Calculated properties

Q: What does revTPSS give for tetragonal TaPb₂ScO₆ in P4/mmm (at 16 GPa)?
A: The calculated minimum direct energy gap is 1.801 eV.

Task: estimate the HSE result for monoclinic TiPbAs₂O₈ in C2/m (fixed BaTiAs₂O₈ cell).
Answer: calculated minimum direct energy gap 4.324 eV and median optical transition energy 8.578 eV

Q: What does HSE give for K2PdBr3Cl in Amm2?
A: The calculated minimum direct energy gap is 2.708 eV and the median optical transition energy is 9.514 eV.

Q: What does HSE06+D3 give for gamma-nitrogen (at 1 GPa)?
A: The calculated minimum direct energy gap is 9.125 eV.
In experiments on N2 (Pa-3), the optical gap is 8.5 eV (film, 6 K, VUV absorption).

Task: estimate the N12-SX result for cristobalite-type aluminum phosphate in I4̄.
Answer: calculated minimum direct energy gap 7.714 eV

Task: estimate the r²SCAN result for rhombohedral AlSc₃Zn₂O₈ in R3̄m.
Answer: calculated minimum direct energy gap 3.871 eV

Q: What does HSE give for orthorhombic In₂S₂Se in Imm2?
A: The calculated minimum direct energy gap is 1.295 eV.

Q: What does HSE give for tetragonal GaAuSe₂ in I4̄2m?
A: The calculated minimum direct energy gap is 2.189 eV.

Task: estimate the HSE result for orthorhombic copper germanium sulfide (Cu₂GeS₃) in Cmc2₁.
Answer: calculated minimum direct energy gap 1.558 eV
Measurements on Cu2GeS3 (Cc) find a band gap of 1.65 eV (powder, 295 K, quantum-efficiency edge).

Q: What does HSE give for hexagonal silica (SiO₂) in P6₃22?
A: The calculated minimum direct energy gap is 7.356 eV.
Experiment gives SiO2 (P42/mnm) an optical gap of 8.75 eV (single crystal, 290 K, optical absorption threshold).

Q: What does GW (G0W0@PBEsol) give for the orthorhombic GaInSb₂ (110) surface in Pmc2₁ (3.9 Å thick layer)?
A: The calculated minimum direct energy gap is 2.455 eV.
Experiment gives bulk Ga0.5In0.5Sb (alloy, F-43m) a band gap of 0.34 eV.

Q: What does HSE06+D3(BJ) give for rhombohedral Sb₂Se₂Te in R3m (-0.5% axial strain in the [0001] direction)?
A: The calculated minimum direct energy gap is 0.420 eV.